Q: What does r2SCAN meta-GGA give for rhombohedral intermetallic LaNi$_2$Al [R-3m]?
A: The orbital-resolved DOS at E$_F$ for La 5d (eV⁻¹ per La atom) is 0.62, the orbital-resolved DOS at E$_F$ for La 4f (eV⁻¹ per La atom) is 0.087, the orbital-resolved DOS at E$_F$ for Ni 3d (eV⁻¹ per Ni atom) is 0.44 and the orbital-resolved DOS at E$_F$ for Al 3p (eV⁻¹ per Al atom) is 0.60.

Q: What does r2SCAN meta-GGA give for C54 TiSi$_2$ [Fddd] (at 600 K)?
A: The median mean free path of heat carriers is 16 nm, the median group speed of heat-conducting phonon modes is 4.0 km/s and the median phonon lifetime (heat-carrying modes) is 4.0 ps.

Q: What does r2SCAN meta-GGA give for V5Cr4Mn [P4/mmm]?
A: The closest V–Cr contact distance is 2.54 Å and the closest V–Mn contact distance is 2.55 Å.

Task: estimate the GGA-PBEsol result for tetragonal intermetallic Ni$_4$CoAl$_5$ [P4/mmm].
Answer: mean atomic volume 11.6 Å³ per atom

Task: estimate the SevenNet-0 (machine-learned potential) result for rhombohedral zinc indium telluride Zn$_3$In$_2$Te$_2$ [R-3m] (remark: doubtful: it relaxed to a cell whose proportions differ from the given one's by over 8%).
Answer: minimum optical phonon frequency ω$_{min}$ at the Γ point (imaginary modes negative) -68.58 cm⁻¹

Q: What does r²SCAN+rVV10 give for rhombohedral sodium samarium telluride NaSmTe$_2$ [R-3m]?
A: The density ρ is 5.54 g/cm^3 and the E$_{hull}$ (compound itself excluded from the hull) is -92 meV per atom.

Q: What does r2SCAN meta-GGA give for Ca4Ta2O9 [P-3c1]?
A: The band gap pressure coefficient is 12.9 meV/GPa, the theoretical volumetric deformation potential of the energy gap is -1.63 eV, the theoretical hydrostatic deformation potential of the lowest direct gap (dE/d ln V) is -1.63 eV and the bulk modulus B is 127 GPa.

Task: estimate the r²SCAN+D4 result for θ-Fe$_4$Al$_{13}$ [C2/m].
Answer: a-axis length 15.290 Å, b-axis length 7.987 Å, lattice constant c 12.311 Å and β 107.75 degrees
As measured, it has a = 15.495, b = 8.084, c = 12.491 Å (monoclinic, powder XRD, on the paper's own axes).

Q: What does GGA-PBEsol give for tetragonal cobalt silicide Co$_4$Si [I4/m] (spins parallel)?
A: The mean atomic volume is 10.3 Å³ per atom.

Task: estimate the RPA@r²SCAN result for trigonal magnesium vanadium oxide MgV$_2$O$_6$ [P-31m].
Answer: ΔE$_f$ -2.42 eV per atom
In experiments on MgV2O6 (C2/m), the formation enthalpy is -2200 kJ/mol (298 K, Kubaschewski's thermochemical tables).

Task: estimate the r²SCAN+rVV10 result for orthorhombic BaLaAgSe$_2$S [Cmcm].
Answer: energy above hull (E$_{hull}$) 0.0 meV per atom, cohesive energy (E$_{coh}$) 4.93 eV per atom and density ρ 5.80 g/cm^3

Q: What does HSE06+SOC give for electrons in SrScO(AsO4) [C2/c]?
A: The Seebeck coefficient S at T = 900 K and doping concentration 1e+18 cm⁻³ is -545 μV K⁻¹, the Seebeck coefficient S at T = 900 K and doping concentration 1e+19 cm⁻³ is -349 μV K⁻¹ and the Seebeck coefficient S at T = 900 K and doping concentration 1e+20 cm⁻³ is -166 μV K⁻¹.

Task: estimate the GGA-PBEsol result for orthorhombic intermetallic ThRu$_3$ [Cmcm].
Answer: mean atomic volume 17.4 Å³ per atom

Q: What does PBE0 give for the Ti$_{\mathrm{Si}}$-Si$_{\mathrm{N}}$ complex in beta-Si$_3$N$_4$ [P6$_3$/m]?
A: The ε(3+/2+) − E$_v$ is 1.89 eV, the ε(2+/1+) − E$_v$ is 2.12 eV, the ε(1+/0) − E$_v$ is 2.99 eV and the ε(0/2−) − E$_v$ is 4.41 eV.

Q: What does r2SCAN meta-GGA give for a (001)-oriented surface of tetragonal intermetallic Pr$_9$Ga$_4$ [I4/m] (top layer Pr$_9$Ga$_4$, then Pr$_9$Ga$_4$)?
A: The direction-averaged surface stress (tensile positive) is 1.1 N/m.

Q: What does HSE06+SOC give for electrons in Bi2Sn5S8 [P-3m1]?
A: The Seebeck coefficient S at T = 900 K and doping concentration 1e+18 cm⁻³ is 66 μV K⁻¹, the Seebeck coefficient S at T = 900 K and doping concentration 1e+19 cm⁻³ is 60 μV K⁻¹, the Seebeck coefficient S at T = 900 K and doping concentration 1e+20 cm⁻³ is -14 μV K⁻¹ and the Seebeck coefficient S at T = 900 K and doping concentration 1e+21 cm⁻³ is -62 μV K⁻¹.

Task: estimate the r²SCAN+rVV10 result for the interface between Ag(111) and rock salt-type TiC(001).
Answer: work of separation 1.66 J m-2, work of adhesion (capped at twice the metal surface energy) 1.66 J m-2, equilibrium contact angle 70.2 degrees and metal–substrate distance 2.33 Å

Task: estimate the r²SCAN+SOC result for tetragonal strontium molybdenum cobalt phosphide SrMoCoP$_2$ [I-4m2].
Answer: Mo orbital moment for magnetization along [110] -0.005 μ_B, Co orbital moment for magnetization along [110] 0.077 μ_B, Mo orbital moment for magnetization along [1 −1 0] 0.005 μ_B and Co orbital moment for magnetization along [1 −1 0] 0.073 μ_B

Q: What does r²SCAN+rVV10 give for cubic intermetallic Nd$_3$Au$_3$Bi$_4$ [I-43d] (at 300 K)?
A: The phononic part of the thermal conductivity is 1.4 W/m·K, the isotopically pure lattice thermal conductivity is 1.5 W/m·K, the lattice contribution to the thermal conductivity with 100 nm grains is 0.94 W/m·K, the lattice thermal diffusivity is 0.93 mm²/s, the volumetric specific heat at constant volume is 1.53 MJ/(m³ K) and the heat-capacity-weighted phonon–phonon linewidth in per cent of frequency is 1.5.

Q: What does r2SCAN meta-GGA give for tetragonal LaCeZn$_2$As$_2$O$_2$ [P4mm]?
A: The magnetic moment is 0.12 μB/atom.

Q: What does r²SCAN+rVV10 give for monoclinic BiSnBS$_4$ [P2$_1$]?
A: The band gap pressure coefficient is -161 meV/GPa, the theoretical volumetric deformation potential of the energy gap is 3.56 eV, the theoretical hydrostatic deformation potential of the lowest direct gap (dE/d ln V) is 3.52 eV and the bulk modulus B is 22.0 GPa.

Task: estimate the r2SCAN meta-GGA result for orthorhombic HfZr$_2$Rh$_2$PdAl$_3$ [Amm2].
Answer: mean imaginary part of the interband dielectric function from 800 to 2500 nm 27

Task: estimate the r2SCAN meta-GGA result for rhombohedral intermetallic CaNiPt$_2$ [R-3m].
Answer: ΔE$_f$ -0.70 eV per atom

Q: What does r²SCAN+U give for monoclinic lithium iron aluminum oxide Li$_3$FeAl$_2$O$_6$ [C2/m]?
A: The mean atomic volume is 8.4 Å³ per atom.